Within r2SCAN, rubidium metavanadate (No. 57) is found to have a magnetization M of 0.00 μB/atom. CaSnN2 (R-3m) was studied in an optimally tuned hybrid with spin-orbit coupling, where its calculated band-gap energy equals 2.75 eV. In experiments on it, the band gap is 2.3 eV (UV-vis diffuse reflectance). RbBaH3 (R-3) was studied in r2SCAN+rVV10, where its calculated band-gap energy equals 3.07 eV. InCuRh2 (No. 225) was studied in r2SCAN, where its heat of formation equals -0.21 eV per atom.